Simulation summary

Crystal & Symmetry & Case & Functional & Remark & Result & experiment \\
\hline
Ce2NpO6 & No. 164 & - & DFT (r2SCAN) & - & magnetisation 0.29 T & - \\
C10H6Cl2N2S2 & No. 2 & under 2 GPa pressure & SCAN+rVV10 & - & electron effective mass 0.80 m_e & - \\
Sc6Zn2ON & No. 225 & - & DFT (r2SCAN) & - & field gradient Vzz (N) 0.00 ×10²¹ V/m² & - \\
Sr4Au2O & No. 139 & - & DFT (r2SCAN) & - & mean Bader charge (Sr) 1.35 e; mean Bader charge (Au) -1.92 e; mean Bader charge (O) -1.56 e & - \\
Fm-3m Co2FeSi(110)/P-43m Cu3VS4(110) interface & - & - & r²SCAN+rVV10 & - & shortest distance across 2.26 Å; interface dipole 0.95 eV & - \\
FeSc2S4 & No. 227 & - & DFT (r2SCAN) & - & highest mode slope 7.1 cm-1/GPa; highest mode Gruneisen parameter 1.54; least Gruneisen parameter of modes from 50 cm-1 -0.9; bulk modulus 79 GPa & - \\
TaO2 & No. 88 & n-type conduction & r²SCAN+SOC & The undoped crystal's own electrons and holes change the coefficient by 10 μV/K or more up to 10¹⁹ per cm³ at 600 K and up to 10²⁰ at 900 K, and the second set's often at heavier doping and lower temperature too. Those values hang on the gap, and on giving electrons and holes the same relaxation time. r2SCAN usually makes a gap too narrow. HSE06 gives these bands a gap of 1.32 eV & Seebeck coefficient at 600 K (doping 1e+18 per cm³) -438 μV/K; Seebeck coefficient at 600 K (doping 1e+19 per cm³) -569 μV/K; Seebeck coefficient at 600 K (doping 1e+20 per cm³) -388 μV/K; Seebeck coefficient at 600 K (doping 1e+21 per cm³) -193 μV/K & - \\
Ba5Si2N6 & No. 19 & V_N, 4a site at (0.16, 0.74, 0.71) & DD-RSH-CAM & further charges may be stable & transition level above valence band (+3/+2) 1.16 eV; transition level below conduction band (+3/+2) 1.68 eV; transition level above valence band (+2/+1) 1.50 eV; transition level below conduction band (+2/+1) 1.34 eV & - \\
MgNi4Ga8 & No. 139 & - & DFT (r2SCAN) & - & unscreened plasma energy of free electrons 4.71 eV; least unscreened plasma energy over polarisations 4.02 eV; lowest plasmon 15.33 eV; plasmonic quality −ε1/ε2 at 633 nm 0.25; sunlight absorbed by an opaque piece 37 %; daylight through a 10 nm film 24 % & - \\
NiBO3 & R-3 & - & r²SCAN+U & - & calculated band gap 0.50 eV & - \\
Ba3SrTa2O9 & P-3m1 & - & DFT (LDA) & - & volume 14.8 Å³/atom & Ba3SrTa2O9 (P63/mmc): volume = 16.34 Å³/atom (diffraction) \\
HgHfCl6 & No. 148 & - & r²SCAN+D3(BJ)-ATM & - & lowest optical phonon at the zone centre (negative if imaginary) 42.99 cm⁻¹; mean electronic relative permittivity 4.147; long-wavelength refractive index (mean over directions) 2.037; birefringence (extraordinary less ordinary index) 0.057 & - \\